{"formula": "BN (boron nitride)", "sg": "Fmm2", "case": "(010) in-plane biaxial strain of +3%", "xc": "rev-vdW-DF2", "lattice parameter a [Å]": 2.589, "length of lattice vector b [Å]": 6.584, "unit-cell edge length c [Å]": 4.477, "D_calc [g/cm3]": 2.160, "mean nearest-neighbor separation [Å]": 1.493, "distance from boron to the closest atom in its first coordination shell [Å]": 1.493, "lab value": "unstrained BN (phase not stated): density 2.3 g/cm³ (pyrolytic)"}
{"formula": "K2Li2Be3F10", "sg": "P21212", "xc": "r²SCAN+rVV10", "volume per atom [Å³/atom]": 16}
{"formula": "OsOCl2", "sg": "Immm", "xc": "r2SCAN", "computed E_gap [eV]": 0.6}
{"formula": "CsNa2Pb2Cl7", "sg": "I4/mmm", "xc": "PBEsol", "volume per atom [Å³/atom]": 30}
{"formula": "RhPdAl2", "sg": "Fm-3m", "xc": "r2SCAN", "E_f [eV atom⁻¹]": -1.0}
{"formula": "ZnSn2Cl6", "sg": "R3", "xc": "rev-vdW-DF2", "E_f [eV atom⁻¹]": -1.2}
{"formula": "CaCN2", "sg": "R-3m", "case": "-0.75% biaxial strain in the (0001) plane", "xc": "PBEsol", "min. optical phonon freq. at Γ (imag. as negative) [cm^-1]": 252.3}
{"formula": "Na5InSe4", "sg": "I222", "xc": "r²SCAN+rVV10", "D_calc [g/cm3]": 3.32, "decomposition energy (negative if stable) [meV atom⁻¹]": 46, "cohesive energy (E_coh) [eV atom⁻¹]": 3.04}
{"formula": "HT-LCO", "case": "(10-10) in-plane biaxial strain of -3%", "xc": "PBEsol+U", "computed E_g^dir [eV]": 2.539}
{"formula": "TiWMoNi", "sg": "F-43m", "xc": "MACE-MPA-0 (machine-learned potential)", "remark": "without LO-TO splitting", "highest optical phonon frequency at Γ [cm^-1]": 214}
{"formula": "VIrB", "sg": "P-62m", "case": "treated as non-magnetic", "xc": "r2SCAN", "volume per atom [Å³/atom]": 11}
{"formula": "KGaO2 (potassium metagallate)", "sg": "I-42d", "xc": "r2SCAN", "D_calc [g/cm3]": 3.88, "decomposition energy (negative if stable) [meV atom⁻¹]": -127, "cohesive energy (E_coh) [eV atom⁻¹]": 4.39, "lab value": "KGaO2 (Pbca): density 3.78 g/cm³"}
{"formula": "AlN (aluminum nitride)", "sg": "F-43m", "xc": "PBEsol", "remark": "doubtful", "hole effective mass m_h* harmonically averaged over directions [m_e]": 0.652}
{"formula": "β-Ni3Sb", "xc": "the RPA on formation and cohesion (on PBEsol's orbitals)", "formation energy from exact exchange plus RPA correlation (EXX+RPA) [eV atom⁻¹]": -0.10, "lab value": "Ni3Sb (δ, Pmmn): formation enthalpy -75.3 kJ/mol, or -0.195 eV/atom"}
{"formula": "LiPt2Ga", "sg": "I4/mmm", "xc": "PBEsol with the coupling to phonons", "γ [mJ/(mol K²)]": 2.32}
{"formula": "LaYON", "sg": "R3m", "xc": "r²SCAN+rVV10", "E_f [eV atom⁻¹]": -2.6}
{"formula": "Ru2CuNi", "sg": "P3m1", "case": "in the unit cell of Ru2IrNi", "xc": "PBEsol", "product of resistivity and electron mean free path in the ab plane [10⁻¹⁶ Ω m²]": 6.567, "bulk resistivity × MFP, c direction [10⁻¹⁶ Ω m²]": 9.598}
{"formula": "SnSb2Se2Te2", "sg": "R3m", "case": "sheet, 2 ML", "xc": "PBE+D3(BJ)", "remark": "doubtful: the gap is so narrow that the bands may be crossed or inverted", "computed E_g^dir [eV]": 0.209}
{"formula": "CaWO4 (calcium tungstate)", "sg": "I41/a", "xc": "LDA", "volume per atom [Å³/atom]": 12, "lab value": "volume 13.02 Å³/atom (298 K, diffraction)"}
{"formula": "ZrIrBi", "sg": "F-43m", "xc": "r²SCAN+rVV10", "net magnetization [μ_B/atom]": 0.0}
{"formula": "WSi", "sg": "Pm-3m", "xc": "r2SCAN", "volume per atom [Å³/atom]": 14}
{"formula": "Ta2CrCAs", "sg": "Cmcm", "xc": "r2SCAN", "D_calc [g/cm3]": 11.96, "decomposition energy (negative if stable) [meV atom⁻¹]": 110, "cohesive energy (E_coh) [eV atom⁻¹]": 6.45, "Fermi-level density of states [per eV per atom]": 0.46}
{"formula": "full-Heusler Na2TlSb", "xc": "HSE06", "volume per atom [Å³/atom]": 27}
{"formula": "CdS (cadmium sulphide)", "sg": "Pm-3n", "xc": "PBE", "volume per atom [Å³/atom]": 32, "lab value": "CdS (F-43m): volume 24.81 Å³/atom (diffraction)"}
{"formula": "Sc2Zn3Ge", "sg": "R-3m", "xc": "PBEsol", "D_calc [g/cm3]": 6.08, "Fermi-level density of states [per eV per atom]": 0.69}
{"formula": "CrPSe3", "sg": "C2/m", "xc": "HSE06", "computed direct gap E_g^dir [eV]": 0.97}
{"formula": "Li2Bi", "sg": "Cmcm", "case": "compare: structure", "xc": "BEEF-vdW against the same structure", "E − E_ref in BEEF-vdW (ref: lower-energy structure in the trial report) [meV atom⁻¹]": 36}
{"formula": "hexagonal graphite (carbon)", "case": "(0001) in-plane biaxial strain of +2.4%", "xc": "PBE+D2", "volume per atom [Å³/atom]": 9, "lab value": "unstrained C (P63/mmc): volume 8.82 Å³/atom (diffraction)"}
{"formula": "RaAsS3", "sg": "R-3m", "xc": "r²SCAN+rVV10", "D_calc [g/cm3]": 4.80, "decomposition energy (negative if stable) [meV atom⁻¹]": 45, "cohesive energy (E_coh) [eV atom⁻¹]": 3.89}
{"formula": "Ra3TiS5", "sg": "I4/mcm", "xc": "r²SCAN+rVV10", "E_f [eV atom⁻¹]": -2.2}
{"formula": "Na3P2S6Cl", "sg": "P1", "xc": "r²SCAN+rVV10", "volume per atom [Å³/atom]": 24}
{"formula": "MnGeTe2", "sg": "Pm", "xc": "r²SCAN+rVV10", "largest site-resolved magnetic moment [μ_B]": 4.41, "net magnetization [T]": 0.00, "energy of the lowest non-ferromagnetic order relative to the ferromagnetic state [meV per magnetic atom]": -76}